With HSE06, we obtain for L21-AlTiNi2 (remark: without LO-TO splitting) a highest phonon wavenumber at q = 0 (without LO–TO splitting) of 325 1/cm.

With PBEsol, we obtain for orthorhombic V2O5 [No. 59] (biaxially strained by +3% in the (100) plane) (remark: without LO-TO splitting) a highest phonon wavenumber at q = 0 (without LO–TO splitting) of 1038 1/cm. In experiments on unstrained V2O5 (Pmmn), the highest zone-centre phonon is 992 cm⁻¹ (Raman spectroscopy).

With r2SCAN, we obtain for NbO5P [No. 85] (remark: without LO-TO splitting) a highest phonon wavenumber at q = 0 (without LO–TO splitting) of 1172 1/cm.

Calculations on Al2B3N5 [No. 119] (P = 2 GPa) with r2SCAN+D3(BJ) (remark: without LO-TO splitting) yield a highest phonon wavenumber at q = 0 (without LO–TO splitting) of 1158 1/cm.

Calculations on Sc6As2PSe3 [No. 12] (uniaxial strain ∥ [100]: +2.4%, transverse dimensions constant) with PBEsol (remark: without LO-TO splitting) yield a highest phonon wavenumber at q = 0 (without LO–TO splitting) of 305 1/cm.

Calculations on KH2N [No. 11] with AM05 (remark: without LO-TO splitting) yield a highest phonon wavenumber at q = 0 (without LO–TO splitting) of 3350 1/cm. Experimentally, it has a highest zone-centre phonon of 3253 cm⁻¹ (powder, 295 K, ATR FT-IR).

With PBEsol, we obtain for PbSbO2F [No. 11] (remark: without LO-TO splitting) a highest phonon wavenumber at q = 0 (without LO–TO splitting) of 597 1/cm.

With rev-vdW-DF2, we obtain for antifluorite Li2Te (biaxially strained by -0.5% in the (001) plane) (remark: without LO-TO splitting) a highest phonon wavenumber at q = 0 (without LO–TO splitting) of 318 1/cm.

Calculations on CsScC2S6 [R-3] with PBEsol (remark: without LO-TO splitting) yield a highest phonon wavenumber at q = 0 (without LO–TO splitting) of 896 1/cm.

Calculations on CuK2F2Br2 [No. 12] with MACE-MPA-0 (machine-learned potential) (remark: without LO-TO splitting) yield a highest phonon wavenumber at q = 0 (without LO–TO splitting) of 458 1/cm.

Calculations on AsGa3N4 [R3m] with PBEsol (remark: without LO-TO splitting) yield a highest phonon wavenumber at q = 0 (without LO–TO splitting) of 608 1/cm.

With r2SCAN, we obtain for Au2BaF8 [No. 97] (remark: without LO-TO splitting) a highest phonon wavenumber at q = 0 (without LO–TO splitting) of 583 1/cm.

Calculations on Ti3PtSr4O12 [No. 83] with r2SCAN (remark: without LO-TO splitting) yield a highest phonon wavenumber at q = 0 (without LO–TO splitting) of 825 1/cm.

With r2SCAN, we obtain for Cu2O [Cmcm] (remark: has imaginary modes; without LO-TO splitting) a highest phonon wavenumber at q = 0 (without LO–TO splitting) of 672 1/cm. Measurements on Cu2O (cuprite, Pn-3m) find a highest zone-centre phonon of 605 cm⁻¹ (single crystal, infrared reflectance with Kramers-Kronig transformation).

With r2SCAN, we obtain for Na4GeO4 [P-1] (remark: without LO-TO splitting) a highest phonon wavenumber at q = 0 (without LO–TO splitting) of 755 1/cm.

With r2SCAN+rVV10, we obtain for NbTaSnO6 [No. 8] (remark: has imaginary modes; without LO-TO splitting) a highest phonon wavenumber at q = 0 (without LO–TO splitting) of 836 1/cm.